Calculations on rhombohedral rubidium iodate in R3m, no. 160 with r2SCAN yield a net spin moment of 0.00 μB/atom.
Calculations on tetragonal TiRhAl₂ in P4/mmm, no. 123 (in the TiAgAl₂ lattice) with PBEsol yield an electronic density of states near the Fermi level (within about 0.2 eV) of 0.836 states/eV per atom, an avg. Fermi velocity vF of 3.278 10⁵ m/s, a direction-averaged Drude plasma frequency of 4.268 eV, an in-plane Drude plasma frequency of 4.641 eV, an ωp ∥ c of 3.399 eV and a mean ρ0 × λ over crystal directions of 11.35 10⁻¹⁶ Ω m².
With HSE06, we obtain for monoclinic Mg₂SbN₃ in Cc, no. 9 a calculated min. direct gap of 2.48 eV and a calculated density of 4.39 g cm⁻³.
With PBE, we obtain for orthorhombic LaGd₂FeC in Pnma, no. 62 a net spin moment of 2.80 μB/atom.
Calculations on CrMoH2Cl4 in P4/m with r²SCAN+U yield a calculated density of 3.17 g cm⁻³ and an energy relative to competing phases of 231 meV atom⁻¹.
Calculations on orthorhombic TiNiBe in Pnma, no. 62 (NM calculation) with r2SCAN yield a calculated density of 5.51 g cm⁻³, an atomization energy per atom of 4.74 eV per atom and a Fermi-level density of states of 0.637 per eV per atom.
Calculations on hexagonal YNi₂ in P6/mmm, no. 191 with r2SCAN yield a calculated density of 6.69 g cm⁻³, an energy relative to competing phases of 28 meV atom⁻¹, an atomization energy per atom of 4.82 eV per atom and a Fermi-level density of states of 0.35 per eV per atom.
With r²SCAN+rVV10, we obtain for KBeF3 in Cmc21 an enthalpy of formation of -3.40 eV per atom.
With r²SCAN+rVV10, we obtain for LiDyS2 in R-3m a volume of 20.1 Å3/atom.
With r²SCANh, we obtain for LiAlSn2P4 in I-4 an enthalpy of formation of -0.37 eV per atom.
Calculations on YPt2Pb in P63/mmc with r2SCAN yield a calculated density of 13.53 g cm⁻³, an atomization energy per atom of 5.44 eV per atom and a Fermi-level density of states of 0.48 per eV per atom.
Calculations on a sheet of SbGaSe2Te in R3m (3 layers) with r²SCAN+D3(BJ) (remark: doubtful: it includes the strain energy of another functional's geometry) yield an energy of cleavage of 0.37 J m⁻².
Calculations on δ-molybdenum mononitride in P6₃mc, no. 186 with r2SCAN yield a volume of 10.0 Å3/atom. When it is measured, the volume is 10.01 Å³/atom (diffraction).
With HSE06, we obtain for orthorhombic TlCu₂NbS₄ in Ama2, no. 40 a calculated E_gap of 2.35 eV.
With HSE06 defect energies with PBEsol corrections in mass action, we obtain for Al-doped 4H-SiC (10^19.25 cm⁻³) grown at 1900 °C with an anion share of 0.8 a log₁₀(p/cm⁻³) of 18.06, a decimal logarithm of the compensation charge density in cm⁻³ of 15.16, a base-10 logarithm of the equilibrium solubility in cm⁻³ of 19.91 and a supersaturation Δμ of -0.526 eV.
With r2SCAN, we obtain for triclinic Ba₃Si₂B₆O₁₆ in P1̄, no. 2 a calculated density of 4.22 g cm⁻³ and an atomization energy per atom of 6.60 eV per atom.